First-principles data

Li2 Rb2 S1 Se1 (P4mm)
functional: r²SCAN+rVV10 shifted to the HSE06 gap
direct absorption onset at α = 1 μm⁻¹: 3.72 eV
calculated absorption threshold measured from the band-gap energy: 0.10 eV
direct absorption onset at α = 10 μm⁻¹: 4.22 eV
direct-transition absorption coefficient α(589 nm): 0.00 per μm
theoretical maximum power conversion efficiency of a 0.5 μm thick solar cell from direct absorption: 0.5 %

potassium strontium manganese bromide KSr2MnBr8 (P2/m)
functional: r²SCAN+U+rVV10
average volume per atom: 34 A^3/atom

ScZr4N4 (I4/m), O substituting for N, 1 in 16
functional: HSE
ΔE_sub: -1.3 eV

C6H14Cl5MoN2O2 (P-1)
functional: HSE
calculated VBM–CBM gap: 3.0 eV

strontium hafnium vanadium oxide SrHfVO5 (C2/c)
functional: r²SCAN+U
fully spin-polarised energy range at the top of the valence band: 2.28 eV
CBM offset between the two spin channels: 0.76 eV

O19 Ta6 Te2 (P6_3/m), antisite tantalum on the tellurium sublattice (Ta_Te)
functional: r²SCAN+rVV10 with HSE06 band edges
remark: further charges may be stable
zero-phonon line for hole capture in charge state 0: 4.10 eV
dFC (hole capture, initial charge state 0): 0.66 eV
average vibrational quantum for hole capture by a center of charge 0: 88 meV
classical hole capture barrier (q = 0): 4.45 eV
emission peak energy for radiative hole capture in charge state 0: 3.43 eV
photoluminescence linewidth at 300 K for recombination of a valence-band hole with the defect in charge state 0: 0.59 eV

C14H9ClN2O2S (P-1)
functional: HSE
calculated smallest direct gap: 3.01 eV
calculated fundamental gap including spin–orbit effects: 3.01 eV

InTe (P63/mmc)
functional: r²SCAN+rVV10
average volume per atom: 30 A^3/atom
lab value: InTe (Fm-3m): volume 29.22 Å³/atom (diffraction)

Ba2Au3GaSn4 (P-4m2)
functional: r²SCAN
interband ε2 at 0.5 eV: 64
interband ε2 at 0.75 eV: 40
interband ε2 at 1 eV: 25
interband ε2 at 1.25 eV: 20
interband ε2 at 1.5 eV: 17
interband ε2 at 2 eV: 16

Sr-Zn-In compound SrZn3In (I4mm)
functional: r²SCAN
shear modulus μ: 21.1 GPa
Young's modulus: 55.8 GPa
Poisson ratio: 0.32
D_calc: 6.01 g/cm3
inverse volume compressibility: 52.8 GPa
elastic anisotropy index Aᵁ: 0.63

Ba6IrPt (R-3)
functional: r²SCAN
electric field gradient Vzz at Ba: -8.10 ×10²¹ V/m²
(Vxx − Vyy)/Vzz at the Ba site: 0.37
absolute value of the nuclear quadrupole coupling constant of barium: 46.2 MHz
highest Ba NQR frequency: 23.6 MHz

barium hexafluorozirconate (BaZrF6) (Cmme), fluorine-site vacancy (V_F), 16o site at (0.19, 0.13, 0.75)
functional: DD-RSH-CAM
ε(+/0) − Ev: 10.53 eV
Ec − ε(+/0): 1.95 eV
ε(0/-) − Ev: 11.16 eV